DFT results

Ga2AlBAs4 [R3m] by PET-OMAD-S (machine-learned potential) (remark: without LO-TO splitting) -> highest phonon wavenumber at q = 0 (without LO–TO splitting) 621 1/cm
VMnIrNi [#47], Fe substitutional on vanadium ($\mathrm{Fe_{V}}$), sublattice concentration 1/8 by r2SCAN (remark: doubtful) -> DOS within ~0.4 eV of E$_{F}$ 0.789 states/eV per atom, degree of spin polarisation around E$_{F}$ -31.27 %, total spin magnetic moment of the cell 25.26 μB, maximum site-projected spin moment 3.502 μB
Sc$_{3}$Bi [#139] by r2SCAN -> ⟨q$_{Bader}$⟩(Sc) 0.64 e, ⟨q$_{Bader}$⟩(Bi) -1.93 e
apatite-type Ba$_{5}$Mn$_{3}$O$_{12}$F by r2SCAN+U -> C$_{11}$ 100 GPa, C$_{12}$ 48.7 GPa, C$_{13}$ 45.6 GPa, C$_{33}$ 114 GPa, C$_{44}$ 25.7 GPa
LaAg$_{4}$Zn [#65] by HSE06 -> volume per atom 21.1 Å³ per atom
MgAl$_{2}$Te$_{4}$ [#166], temperature: 300 by Boltzmann equation in r2SCAN+rVV10 -> mean κ$_{lat}$ at room temperature obtained by solving the phonon Boltzmann equation with r2SCAN force constants 6.46 W/m·K, κ$_{lat}$ along the lowest-conductivity axis (T = 300 K, r2SCAN+rVV10) 1.35 W/m·K, ratio of the largest to the smallest principal lattice thermal conductivity at room temperature in r2SCAN with van der Waals interactions 6.7, mean fractional phonon linewidth ⟨Γ/ω⟩ at room temperature from vdW-corrected r²SCAN 1.3 %, relative coherence contribution to the lattice thermal conductivity at room temperature (BTE, r2SCAN) 1.00 %
K$_{2}$NaTa$_{3}$O$_{9}$ [#164], neutral missing Ta atom ($\mathrm{v_{Ta}}$) (site 1 of 2), cell size N$_{atoms}$ = 45 by r2SCAN0 (remark: doubtful: the k-mesh, or the interpolation on it, may be too coarse) -> computed occupied-unoccupied gap 0.682 eV
Sc$_{3}$Cu$_{2}$Zn$_{4}$ [#12] by r2SCAN -> distance between nearest zinc atoms 2.46 Å, shortest Cu–Zn bond length 2.47 Å, shortest Sc–Zn bond length 2.81 Å, shortest Sc–Cu bond length 2.82 Å
a-Nb$_{19}$Ti$_{6.1}$Al$_{3.4}$Si$_{2.2}$O$_{69.3}$ by r2SCAN+rVV10 (remark: a learned potential made the glass) -> ion-clamped dielectric constant 4.48, relative permittivity ε$_{r}$ (static) 21.7
LaSb3Te6 [P21/m], Pm on La's site, in the growth that favours it most by r2SCAN+rVV10 with HSE06 band edges -> defect formation energy at mid-gap -0.08 eV
Ta$_{2}$MoVS$_{8}$ [#25], neutral missing S atom ($\mathrm{Va_{S}}$) (next to 1 Mo and 2 Ta), cell size N$_{atoms}$ = 24 by rVV10 -> DOS within ~0.4 eV of E$_{F}$ 0.468 states/eV per atom, degree of spin polarisation around E$_{F}$ -14.27 %, total spin magnetic moment of the cell 4.176 μB, maximum site-projected spin moment 1.079 μB
BaSr$_{2}$As$_{4}$ [#43], T = 300 K by r2SCAN+rVV10 -> 100 × F$_{cubic}$/F$_{harmonic}$ at classical thermal displacements 21, 4ph percentage of the scattering rate of heat-carrying modes 5, coherences' conductivity κ$_{C}$ as a percentage of total lattice thermal conductivity 10
InAu5Al [P4/mmm] by PBEsol (remark: without LO-TO splitting) -> highest phonon wavenumber at q = 0 (without LO–TO splitting) 299 1/cm
Pr$_{2}$Cu$_{2}$Cd [#12] by r2SCAN -> volume-normalised absorption cross-section of a small spherical particle in water over 400–700 nm 24 μm²/μm³, volume-normalised absorption cross-section of a small spherical particle in water over 700–1350 nm 5.2 μm²/μm³
NaSrMg [Imma] by r2SCAN -> volume per atom 36.3 Å³ per atom
manganese(II) telluride [#194] by PBEsol (remark: doubtful) -> volume per atom 21.1 Å³ per atom; vs observed: MnTe (Fm-3m): volume 26.73 Å³/atom (diffraction)
SrLaMgTaO$_{6}$ [#7] by r2SCAN -> abs(C$_{Q}$) for La 51.9 MHz, highest-frequency La NQR line 10.9 MHz, EFG V$_{zz}$ (Mg) 0.111 ×10²¹ V/m², EFG asymmetry parameter η at the Mg site 0.19, abs(C$_{Q}$) for Mg 0.532 MHz, highest-frequency Mg NQR line 0.159 MHz
BaAu$_{2}$Ge$_{2}$ [#139] by r2SCAN -> Ba-5d N(E$_{F}$) per eV per Ba atom 0.40, Au-5d N(E$_{F}$) per eV per Au atom 0.11, Ge-4s N(E$_{F}$) per eV per Ge atom 0.045, Ge-4p N(E$_{F}$) per eV per Ge atom 0.42
RbAgF$_{2}$ [#166] by BEEF-vdW (remark: without LO-TO splitting) -> highest phonon wavenumber at q = 0 (without LO–TO splitting) 421 1/cm
ZrRhP [#62] by r2SCAN -> CIELAB lightness L* 77, CIELAB a* (+ red, − green) 3, b* 2, C* (CIELAB color) 3
Sr$_{3}$Al$_{2}$P$_{4}$ [#15], T = 300 K by r2SCAN -> 50% quantile of the κ$_{L}$-weighted phonon frequency distribution 42 1/cm, 90% quantile of the κ$_{L}$-weighted phonon frequency distribution 118 1/cm
CaLaON [#123] by r2SCAN+SOC (remark: The undoped crystal's own electrons and holes change the coefficient by 10 μV/K or more up to 10¹⁹ per cm³ at 600 K and up to 10²⁰ at 900 K, and the second set's often at heavier doping and lower temperature too. Those values, of which some even have their sign reversed, hang on the gap, and on giving electrons and holes the same relaxation time. r2SCAN usually makes a gap too narrow. HSE06 gives these bands a gap of 0.90 eV) -> intrinsic conductivity per unit relaxation time (σ/τ) at room temperature 0.0049 ×10¹⁸ per Ω m s, intrinsic conductivity per unit relaxation time (σ/τ) at T = 600 K 0.24 ×10¹⁸ per Ω m s, intrinsic conductivity per unit relaxation time (σ/τ) at T = 900 K 1.2 ×10¹⁸ per Ω m s
Na$_{3}$Cm$_{2}$(BO$_{3}$)$_{3}$ [#38] by r2SCAN -> volume per atom 11.8 Å³ per atom
Sr$_{3}$Fe$_{2}$N$_{4}$ [#52] by r2SCAN -> ⟨V$_{Bader}$⟩(Sr) 17.6 Å³, ⟨V$_{Bader}$⟩(Fe) 10.5 Å³, ⟨V$_{Bader}$⟩(N) 16.6 Å³
K$_{3}$ThU$_{2}$O$_{9}$ [#156] by HSE06 -> computed band-gap energy 2.81 eV
La$_{9}$In$_{3}$O$_{2}$ [#164] by r2SCAN (remark: the crystal is unstable) -> −ΔE for reaction with Mg(s) 0.36 eV per Mg atom
AgPSe$_{4}$ [#2] by r2SCAN+rVV10 shifted to the HSE06 gap -> n (λ = 589 nm, E at 34° to c) 2.87, refractive index at 589 nm in a direction 22° from the b axis 2.73, refractive index at 589 nm in a direction 54° from the a axis 3.42
SrAg$_{2}$SiTe$_{4}$ [#23] by HSE06 -> bandgap calculated with spin–orbit coupling (SOC) 0.14 eV
V6CoAl [Pm-3], spin-orbit: if heavy by r2SCAN with the coupling to phonons -> electronic heat capacity coefficient calculated with r2SCAN, after any correction for spin-orbit interaction 41.49 mJ/(mol K²)
In2S [P31m] by r2SCAN+rVV10 -> mean on-site interatomic force constant (IFC) for In 43 N/m, mean on-site interatomic force constant (IFC) for S 50 N/m
Au2PdAg [Fm-3m] by PET-OMat-S (machine-learned potential) -> volume per atom 17.3 Å³ per atom
CaHgGe [P63mc] by r2SCAN -> ε″ (interband, 3 eV) 15, ε″ (interband, 5 eV) 5.6